First-principles data

crystal, space group, system, method, remark, result, experiment
ZrMn6Fe6, Cm, -, DFT (r2SCAN), "metallic, and in good metals electrons carry most of the heat", bulk-to-shear modulus ratio 1.46; v_l 5.54 km s⁻¹; shear-wave speed c_s 3.32 km s⁻¹; mean acoustic wave velocity 3.67 km s⁻¹; T_D 457 K; theoretical minimum κ_L 1.2 W/m·K, -
trigonal CaInVCl6, No. 149, -, r²SCAN+U+rVV10, -, NN V–Cl separation 2.40 Å; NN Ca–Cl separation 2.72 Å; NN In–Cl separation 3.10 Å, -
Ti2NiRh2CuAl2, P-4m2, -, DFT (r2SCAN), -, modulus of rigidity 68.4 GPa; E 183 GPa; ν 0.34; crystallographic density D_x 7.28 g/cm^3; hydrostatic bulk modulus 185 GPa; universal elastic anisotropy (A_U) 1.7, -
hexagonal Sn5W8O22, No. 176, "point defect N_O, 12i site at (0.13, 0.72, 0.0), under the growth conditions most favorable for the defect", r²SCAN with HSE06 band edges, further charges may be stable, energy of formation for net charge -1 with the electron chemical potential at the VBM 2.54 eV, -
tetragonal FeRh9Pt2, No. 123, -, DFT (r2SCAN), -, Fe 3d projected DOS at the Fermi level (states/eV per Fe atom) 0.45; Rh 4d projected DOS at the Fermi level (states/eV per Rh atom) 1.29; Pt 5d projected DOS at the Fermi level (states/eV per Pt atom) 1.05, -
monoclinic Ca2Ce3PuN6, No. 12, -, DFT (r2SCAN), -, mean Bader effective charge Q_B of Ca 1.45 e; mean Bader effective charge Q_B of Ce 1.89 e; mean Bader effective charge Q_B of Pu 1.88 e; mean Bader effective charge Q_B of N -1.74 e, -
tetragonal HfZrMoRh, No. 99, "point defect Pd_Rh, substituted fraction x = 1/8", r²SCAN+D3(BJ)-ATM+SOC, -, density of states N(E) averaged over approximately E_F ± 0.4 eV 0.746 states/eV per atom, -
hexagonal NbRh3, No. 194, -, PBEsol+SOC, -, density of states N(E) averaged over approximately E_F ± 0.2 eV 0.649 states/eV per atom, -
trigonal AlGeO3, No. 162, "point defect Cl_O, growth conditions giving the lowest defect formation energy", r²SCAN with HSE06 band edges, further charges may be stable, energy of formation for net charge 0 with the electron chemical potential at the VBM 2.96 eV; energy of formation for net charge -1 with the electron chemical potential at the VBM 6.46 eV, -
orthorhombic Sr3Al2P4, No. 58, -, r²SCAN+rVV10, -, u_rms(P) along a at 298 K 0.099 Å; u_rms(P) along b at 298 K 0.082 Å; P c-axis RMS displacement at 298 K 0.084 Å, -
triclinic BaAg2SiSeS3, No. 1, -, DFT (r2SCAN), -, average ħω_LO 21 meV, -
monoclinic AuSbO3, No. 12, conduction-band electrons, HSE06+SOC, -, S at carrier concentration 1e+18 cm⁻³ and T = 900 K -158 μV/K; S at carrier concentration 1e+19 cm⁻³ and T = 900 K -274 μV/K; S at carrier concentration 1e+20 cm⁻³ and T = 900 K -155 μV/K, -
rhombohedral Ca2GdBiO6, No. 146, -, DFT (r2SCAN), -, number of 6p electrons per bismuth atom in filled states 1.1; centroid of the occupied Bi 6p PDOS (E_VBM = 0) -3.51 eV; number of 2p electrons per oxygen atom in filled states 5.1; centroid of the occupied O 2p PDOS (E_VBM = 0) -1.40 eV, -
monoclinic Sc4FeCoSi2Ge2, No. 8, -, DFT (r2SCAN), -, crystallographic density D_x 5.024 g/cm^3; mean distance to the closest neighbouring atom 2.480 Å; unit-cell parameter a 9.892 Å; b 3.964 Å; c 9.534 Å; lattice parameter β (conventional cell) 118.7 degrees, -
BiNi4O8, R-3m, -, r²SCAN+DMFT at 600 K, -, "minimum of the magnetic-ion character at the VBM and at the CBM (DMFT, 0 if gapless or if the gap is set by a wide band) 0.00 %", -
rhombohedral Na3Ir(NO2)6, No. 166, -, DFT (r2SCAN), -, formation enthalpy -0.75 eV/atom, -
cubic K4AgCd3F12, No. 229, -, DFT (r2SCAN), -, V/N 16.8 Å³/atom, -
Zn3ScGaO6, R3m, -, DFT (r2SCAN), -, specific heat at constant volume at 298 K 0.524 J g⁻¹ K⁻¹, -
tetragonal Nb6MoZn, No. 139, -, DFT (r2SCAN), -, Im ε_inter at ħω = 0.5 eV 119; Im ε_inter at ħω = 0.75 eV 70; Im ε_inter at ħω = 1 eV 55; Im ε_inter at ħω = 1.25 eV 46; Im ε_inter at ħω = 1.5 eV 39; Im ε_inter at ħω = 2 eV 30, -
monoclinic AgIn2NiBiSb, No. 5, -, hybrid DFT (HSE06), -, min. optical phonon freq. at Γ (imag. as negative) -41.36 1/cm, -
monoclinic RbCe(SO4)2·H2O, No. 14, -, r²SCAN+U, -, V/N 13.6 Å³/atom, "volume 13.59 Å³/atom (296 K, diffraction)"
monoclinic La8Co3Ag2, No. 10, -, DFT (r2SCAN), -, ρλ product along the least favorable axis 44.6 ×10⁻¹⁶ Ω m², -
monoclinic Pb2CdO2IBr, No. 8, -, r²SCAN+rVV10, -, number of 6s electrons per lead atom in filled states 1.8; centroid of the occupied Pb 6s PDOS (E_VBM = 0) -6.07 eV; number of 6p electrons per lead atom in filled states 1.1; centroid of the occupied Pb 6p PDOS (E_VBM = 0) -2.70 eV; number of 4d electrons per cadmium atom in filled states 9.9; centroid of the occupied Cd 4d PDOS (E_VBM = 0) -7.56 eV, -
tetragonal Li2EuGeS4, No. 121, -, hybrid DFT (HSE06), -, formation enthalpy -1.37 eV/atom, -